HSE06 + spin-orbit coupling gives alpha-AuSe (C2/m) an intrinsic σ/τ at 300 K of 37 ×10¹⁸ per Ω m s, an intrinsic σ/τ at 600 K of 38 ×10¹⁸ per Ω m s and an intrinsic σ/τ at 900 K of 41 ×10¹⁸ per Ω m s.

r²SCAN+rVV10 with HSE06 band edges gives a Nb-for-Zr substitution in Zr3Sn2Se8 (C2/m) (Wyckoff site 4h, x = 0, y = 0.26, z = 0.5) a zero-phonon line for hole capture in charge state 0 of 0.47 eV, a relaxation energy for hole capture in charge state 0 of 0.24 eV, a ⟨ħω⟩ (h⁺ capture, initial q = 0) of 19 meV, a lower limit on the Huang–Rhys factor for hole capture by a center of charge 0 of 12.6 and a classical nonradiative hole-trapping barrier (defect charge 0 before capture) of 0.05 eV.

r²SCAN+rVV10 predicts that GeSiS3 (P21/c) (300 K) has a lattice thermal conductivity (κl) along [100] of 1.2 W/m·K, a κL,b of 1.1 W/m·K and a phonon thermal conductivity parallel to c of 3.4 W/m·K.

r²SCAN+rVV10 predicts that K3AcNp2Se6 (C2/m) has a saturation magnetic polarisation Js of 0.25 T.

r²SCAN+rVV10 gives BiInSe (Pnma) (temperature: 300) a κL along the highest-κ direction at 300 K (r2SCAN, BTE) of 5.35 W/m·K, an isotopically pure average lattice thermal conductivity at 300 K (r2SCAN, BTE) of 3.14 W/m·K, a four-phonon (4ph) share of scattering among the phonons responsible for heat transport at 300 K from the Peierls–Boltzmann equation in r2SCAN of 10.2 %, a phonon mean free path at 50% cumulative lattice thermal conductivity at 300 K (BTE, r2SCAN) of 65.0 nm, an a-axis lattice thermal conductivity at 300 K (r2SCAN, phonon BTE) of 2.48 W/m·K and a κ_lat,b (300 K, BTE, r2SCAN) of 5.35 W/m·K.

DFT-LDA gives TiSn2Se6 (P-31m) (remark: doubtful: it relaxed to a cell whose proportions differ from the given one's by over 8%) a V/N of 23.3 A^3/atom.

r²SCAN+rVV10 predicts that Ti3Ni2Sn3 (P3m1) has a G of 61 GPa and a Young's modulus E of 156 GPa.

r²SCAN+rVV10 with HSE06 band edges predicts that the Bi(0001)/BaO-terminated cubic perovskite-type BaTiO3(001) interface has an n-type Schottky barrier of 2.15 eV.

r²SCAN gives Sr2Pd4In5 (Fmmm) a density of states at the Fermi level of 0.52 per eV per atom.

r²SCAN gives Nb4PbC2 (R-3m) a formation energy of -0.44 eV/atom.

r²SCAN+rVV10 gives alumohydrocalcite (CaAl2(CO3)2(OH)4·4H2O) a V/N of 8.2 A^3/atom. Experimentally, CaAl2(CO3)2(OH)4·4H2O (P-1) has a volume of 8.67 Å³/atom (diffraction).

HSE predicts that Lu on Hf's site next to Y on Hf's site in monoclinic HfO2 (P21/c) (remark: the host may rearrange around Lu_Hf–Y_Hf(+2); the host may rearrange around Y_Hf(+1)) has an E_bind for Fermi level at the host's own trapped hole's level (positive = bound) of 1.12 eV.

RPBE gives NaRuAs(0 0 1) surface (P4/nmm) an E_ads(C) from RPBE of 4.89 eV.

r²SCAN gives I2O5 (P21/c) (remark: without LO-TO splitting) a top zone-centre optical mode of 845 cm-1. In experiments on it, the highest zone-centre phonon is 834 cm⁻¹ (Raman spectroscopy).

HSE gives S on the Bi site in Bi4Se3S3 (Pmc21) (Wyck. 2b, frac. coords. 0.5 0.21 0.65) a transition level (+/-) above Ev of 0.99 eV and a transition level (+/-) below Ec of 0.70 eV.

GGA-PBEsol predicts that CrTi2NbN4 (I-4m2) has a V/N of 9.5 A^3/atom.